DFT results

Mo$_{3}$Hg$_{8}$O$_{13}$ in P2/c, no. 13 was studied in r²SCAN+rVV10, where its static dielectric constant equals 15.8.

NiGaTe in R-3m was studied in HSE06, where its calculated VBM–CBM gap equals 0.00 eV.

Mn$_{2}$CuO$_{4}$ in P$\bar{1}$, no. 2 was studied in r²SCAN+U, where its density ρ equals 5.19 g/cc. In experiments on Mn2CuO4 (Fd-3m), the density is 5270 kg/m³.

NiP$_{4}$O$_{11}$ in P$\bar{1}$, no. 2 was studied in r²SCAN+U, where its C45 equals 1.3 GPa, its C46 equals -0.1 GPa and its C56 equals 1.2 GPa.

RhNiO$_{2}$ in R$\bar{3}$m, no. 166 was studied in r²SCAN+U, where its Drude plasma frequency equals 5.37 eV, its RMS Fermi velocity equals 5.61 ×10⁵ m/s, its resistivity–mean free path product (ρλ) equals 10.9 ×10⁻¹⁶ Ω m², its minimum plasma frequency equals 2.82 eV, its plasma frequency along the direction where it is highest equals 6.26 eV and its figure of merit ρλ along the optimal transport axis equals 8.74 ×10⁻¹⁶ Ω m².

AgLaSb$_{2}$ in P4/nmm, no. 129 was studied in r²SCAN+rVV10, where its unscreened intraband plasma energy equals 4.40 eV, its smallest eigenvalue of the unscreened plasma frequency tensor equals 1.00 eV, its lowest plasmon energy equals 13.12 eV, its solar-weighted absorptance of an optically thick sample equals 49 %, its luminous transmittance of a 10 nm thick film equals 28 % and its hyperbolic bandwidth equals 0.84 eV. Measurements on AgLaSb2 (P4/nmm) find a plasma energy of 5.01 eV (single crystal, in the basal plane, 295 K, reflectivity).

Within HISS, the PdS (101) surface in P4$_{2}$/mmc, no. 131 (9.1-Å-thick slab) is found to have a CBM depth below vacuum of 4.79 eV.

B on Ga's site next to C on N's site in wurtzite GaN in P63mc was studied in r2SCAN, where its E$_{bind}$ (positive if bound) for (B$_\text{Ga}$-C$_\text{N}$)$^{×}$ from B$_\text{Ga}^{×}$ + C$_\text{N}^{×}$ equals 0.40 eV.

Within r2SCAN, Bi$_{2}$SeO$_{10}$Te$_{2}$ in C2/c, no. 15 is found to have a principal component of the electric field gradient at the selenium site of -1.85 ×10²¹ V/m² and a η$_{Q}$(Se) of 0.16.

Ir$_{5}$NiLa$_{8}$ in I$\bar{4}$, no. 82 was studied in r2SCAN, where its principal component of the electric field gradient at the nickel site equals -6.58 ×10²¹ V/m², its η$_{Q}$(Ni) equals 0.00, its absolute value of eQV_zz/h at the nickel nucleus equals 25.8 MHz and its highest Ni NQR frequency equals 12.9 MHz.

Within HSE06+SOC, free carriers (electrons) in NiP$_{2}$Se$_{6}$ in C2, no. 5 is found to have a (PF/τ)_max (300 K) of 15 ×10¹⁰ W/(m K² s), a (PF/τ)_max (600 K) of 32 ×10¹⁰ W/(m K² s) and a (PF/τ)_max (900 K) of 40 ×10¹⁰ W/(m K² s).

Ti3Sn in Pm-3n was studied in r2SCAN, where its Ti 3d contribution to N(E$_{F}$) in states per eV per Ti atom equals 0.71, its Sn 5s contribution to N(E$_{F}$) in states per eV per Sn atom equals 0.009 and its Sn 5p contribution to N(E$_{F}$) in states per eV per Sn atom equals 0.10.

AlBiTe in Pnma, no. 62 (temperature: 600, bands: hse06, carriers: electrons, doping: 19) was studied in strained cells' levels (r²SCAN, without spin-orbit coupling), where its conduction-band deformation potential equals 3.0 eV.

zeta′-SnAu$_{5}$ was studied in r2SCAN, where its density ρ equals 16.6 g/cc. As measured, it has a density of 16300 kg/m³ (ζ').

ZrNi6Ga6 in Immm was studied in r2SCAN, where its total magnetic moment per atom equals 0.08 μB/atom.

Hf$_{7}$N$_{8}$ in P$\bar{1}$, no. 2 was studied in r2SCAN, where its E$_{form}$ equals -1.94 eV per atom.